First-principles data

According to r2SCAN, Sr$_{2}$MgPd$_{4}$Zn$_{3}$ (P-4m2) has a V/N of 20 Å3/atom.
At the r2SCAN level, LaZn9Ga3 (C2/m) shows a V/N of 16 Å3/atom.
At the r2SCAN level, Pd$_{6}$PtCu$_{2}$ (P4$_{2}$/mnm) shows a V/N of 14 Å3/atom.
According to vdW-DF3-opt1, V6RhGa (Pm-3) has a V/N of 13 Å3/atom.
At the r2SCAN level, ZrTa$_{2}$Ga$_{2}$ (P4/mbm) shows a V/N of 17 Å3/atom.
At the PET-OMat-S (machine-learned potential) level, Hf$_{4}$Zr$_{3}$ScAl$_{12}$ (P1) shows a V/N of 19 Å3/atom.
At the r2SCAN level, SrZnZr$_{2}$N$_{4}$ (Cmcm) shows a V/N of 13 Å3/atom.
In experiments on Bi2Se3 (R-3m), the volume is 28.38 Å³/atom (diffraction). At the HSE06+D3 level, bismuth selenide (R-3m) shows a V/N of 27 Å3/atom.
At the r2SCAN level, WRh4Ir2Pt2 (C2/m) shows a V/N of 14 Å3/atom.
At the r2SCAN+rVV10 level, Li2SrOsCl8 (P-1) shows a V/N of 24 Å3/atom.
At the PBEsol level, Zn$_{2}$Sn$_{2}$AsBiSb$_{2}$ (C2) shows a V/N of 30 Å3/atom.
At the HISS level, BeZn$_{2}$Te$_{3}$ (P3m1) (at 1 GPa) shows a V/N of 26 Å3/atom.
At the r2SCAN level, Ba$_{2}$IrAgC (P4/mmm) shows a V/N of 27 Å3/atom.
Experiment gives Cr7C3 (Pnma) a volume of 9.63 Å³/atom (diffraction). At the vdW-DF2 level, Cr7C3 (Pnma) shows a V/N of 10 Å3/atom.
According to r2SCAN, ordered In$_{0.5}$Al$_{0.5}$N (I-42d) has a V/N of 13 Å3/atom.
According to r2SCAN+D3(BJ), Ag$_{2}$Pd$_{2}$Al$_{3}$ (Imm2) has a V/N of 15 Å3/atom.
According to SevenNet-l3i5 (machine-learned potential), Ce2FeO4 (I4/mmm) (remark: doubtful: it relaxed to a cell whose proportions differ from the given one's by over 8%) has a V/N of 14 Å3/atom.
According to r2SCAN, Sr$_{3}$Ga$_{2}$Ge$_{2}$ (Immm) has a V/N of 27 Å3/atom.
According to r2SCAN+rVV10, Bi2MgS4 (Fd-3m) has a V/N of 26 Å3/atom.
At the r2SCAN level, SrCaAg$_{2}$P$_{2}$ (P-3m1) shows a V/N of 22 Å3/atom.
At the r2SCAN level, Ti5VC6 (C2/m) shows a V/N of 10 Å3/atom.
According to AM05, stannite Cu2CdGeSe4 (I-42m) has a V/N of 24 Å3/atom.
At the PBEsol level, Cd3BeSeTe3 (P3m1) shows a V/N of 30 Å3/atom.
According to B3LYP, Mg2SnGeN4 (I-4) has a V/N of 13 Å3/atom.
According to r2SCAN, K$_{2}$HfCu$_{2}$S$_{4}$ (C2/m) has a V/N of 21 Å3/atom.
At the r2SCAN level, W2As3 (C2/m) shows a V/N of 17 Å3/atom.
At the HSEsol level, BaSrAlTaO$_{6}$ (F-43m) shows a V/N of 12 Å3/atom.
At the PBEsol level, NiRhF$_{6}$ (P-3) shows a V/N of 11 Å3/atom.
At the r2SCAN+rVV10 level, K$_{2}$CuNbSe$_{4}$ (Fddd) shows a V/N of 28 Å3/atom.
At the r2SCAN level, La$_{2}$NiPd$_{4}$Sb$_{3}$ (P-4m2) shows a V/N of 22 Å3/atom.
Experimentally, RbTiO(AsO4) (Pna21) has a volume of 14.89 Å³/atom (295 K, diffraction). According to RPBE, RTA (rubidium titanyl arsenate) has a V/N of 16 Å3/atom.
According to r2SCAN, YCo2NiB (P4/mmm) has a V/N of 13 Å3/atom.